Calculated properties

compound; symmetry; system; method; remark; result; measured
Al3Sc (111) coating on delafossite-structured PtCoO2 (01−12); -; -; r2SCAN+rVV10; this method failed its lab check; "work of separation 3.07 J m-2; metal–substrate work of adhesion W_a (not exceeding 2σ_metal) 3.00 J m-2; wetting angle θ 0 degrees"; -
In2Sn3Bi2; Pnnm; -; r2SCAN+rVV10; -; "real part of the dielectric function at 633 nm -35; imaginary part of the dielectric function at 633 nm 25"; -
Li2SnTeO6; Pnn2; (100)-oriented surface, O termination above 2 O, from the bulk band edges; HSE06; -; E_vac − E_CBM 4.9 eV; -
BaSi(AsO4)2; C2/m; electrons; r2SCAN + spin-orbit coupling; -; "(PF/τ)_max (300 K) 2.9 ×10¹⁰ W/(m K² s); (PF/τ)_max (600 K) 7.9 ×10¹⁰ W/(m K² s); (PF/τ)_max (900 K) 14 ×10¹⁰ W/(m K² s)"; -
Ni6SnSe2; I4mm; -; r²SCAN; -; average volume per atom 14 Å3/atom; -
fluorite calcium fluoride; -; applied [001]–[110] shear of +3.38%; HSEsol; -; computed band gap 9.3 eV; unstrained CaF2 (Fm-3m): band gap = 12.0 eV (298 K)
arsenic monosulfide (AsS); C2/c; at a pressure of 3 GPa; HSE06+D3(BJ); doubtful; effective mass of electrons 0.48 m_e; -
C7H8N2O2; Cc; -; r2SCAN+rVV10 shifted to the HSE06 gap; -; "computed offset of the absorption onset above the band gap 0.00 eV; direct optical absorption onset E_onset at 10 μm⁻¹ 2.71 eV; α_direct at λ = 589 nm 0.00 per μm; maximum theoretical PV efficiency for a 0.5-micrometer-thick absorber (direct absorption only) 7.8 %"; -
C19H17N; P21; -; r2SCAN+rVV10; -; "elastic modulus c11 15.8 GPa; elastic modulus c12 9.4 GPa; elastic modulus c13 9.0 GPa; elastic modulus c22 12.0 GPa; elastic modulus c23 9.9 GPa; elastic modulus c33 12.4 GPa"; -
Ir2S3; R-3c; at 600 K; r²SCAN; -; "third-order force as a percentage of the second-order force for classical thermal displacements 15; % of heat-carrying phonon scattering from 4ph processes 6; tunnelling contribution as a percentage of thermal conductivity 1"; -
glassy Al0.4O0.6; -; boron incorporated on the aluminum site (BAl), averaged over sites; HSE06; "this method missed its lab check; a learned potential made the glass; only 3 of 6 sites gave a value"; "E_t − E_V, vertical transition +1 → 0 2.63 eV; vertical charge transition level below the CBM, charge +1 to 0 2.78 eV; E_t − E_V, vertical transition -1 → 0 3.43 eV; vertical charge transition level below the CBM, charge -1 to 0 2.03 eV"; -
lanthanum oxytelluride (La2O2Te); I4/mmm; -; r²SCAN; -; average volume per atom 22 Å3/atom; volume = 22.13 Å³/atom (diffraction)